amorphous Zr52Ba33Hf15 oxide
functional: r²SCAN+rVV10
remark: a learned potential made the glass
average Born dynamical charge of barium: 2.79 e
average Born dynamical charge of hafnium: 4.59 e
average Born dynamical charge of oxygen: -2.47 e
average Born dynamical charge of zirconium: 4.82 e

SrCoAl₄ intermetallic (space group Pmma)
functional: r2SCAN meta-GGA
modulus of rigidity: 49.8 GPa
tensile modulus: 118 GPa
Poisson's ratio: 0.19
D_calc: 3.74 g/cm3
bulk modulus of elasticity: 59.8 GPa
universal anisotropy: 0.85

niobium arsenide (NbAs) (space group Pnma)
functional: r2SCAN meta-GGA
remark: metallic, and in good metals electrons carry most of the heat
bulk-to-shear modulus ratio: 1.86
v_l: 5.67 km/s
transverse sound velocity: 3.17 km/s
mean sound speed: 3.53 km/s
θ_D: 401 K
amorphous limit of the lattice thermal conductivity: 0.97 W/(m·K)
lab value: NbAs (Weyl semimetal phase, I41md): Debye temperature 450 K (single crystal, calorimetric, thermal relaxation calorimetry)

ZnMoO4 (space group P2/c), -4.5% biaxial strain in the (100) plane, other dimensions held
functional: HSE06 hybrid DFT
frequency of the lowest Γ-point optical mode (negative values denote imaginary frequencies): 117.6 1/cm

La2Ga2Sn (space group P4/mbm)
functional: r2SCAN meta-GGA
magnitude of C_Q(Ga): 37.1 MHz
Ga NQR frequency ν_NQR (highest line): 19.9 MHz
electric field gradient V_zz at Sn: -15.3 ×10²¹ V/m²
EFG asymmetry parameter η at the Sn site: 0.00

lanthanum nickel tin oxide (La₂NiSnO₆) (space group R-3)
functional: r²SCAN+U
magnitude of C_Q(O): 3.42 MHz
O NQR frequency ν_NQR (highest line): 1.01 MHz

MoPt₆Au intermetallic (space group P4/mmm)
functional: r2SCAN meta-GGA
average net Bader charge per Mo atom: 1.34 e
average net Bader charge per Pt atom: -0.22 e
average net Bader charge per Au atom: -0.02 e

perovskite PuCrO₃
functional: r²SCAN+U shifted to the HSE06 gap
refractive index n along [100] at λ = 589 nm: 2.36
n_b(589 nm): 2.39
c-axis refractive index at 589 nm: 2.35

ZnGa2GeN4 (space group Pmn21), temperature: 300
functional: HSE06 hybrid DFT
phonon thermal conductivity along c at room temperature from Boltzmann transport calculations with the HSE06 hybrid functional: 95.47 W/(m·K)

NiPS₄ (space group C2/m)
functional: HSE06 hybrid DFT
calculated spin-resolved band gap (one channel): 1.28 eV

SiC₂N₄(110) (Pn-3m)/BeS(110) (F-43m)
functional: r²SCAN+rVV10
work of separation (WoS): 0.82 J/m^2
shortest nearest-neighbor distance across the interface: 1.58 angstrom
interfacial dipole shift: -0.10 eV

ordered ZrNiGe₀.₅Si₀.₅ (space group P4mm)
functional: MACE-MPA-0 (machine-learned potential)
formation energy: -0.8 eV/atom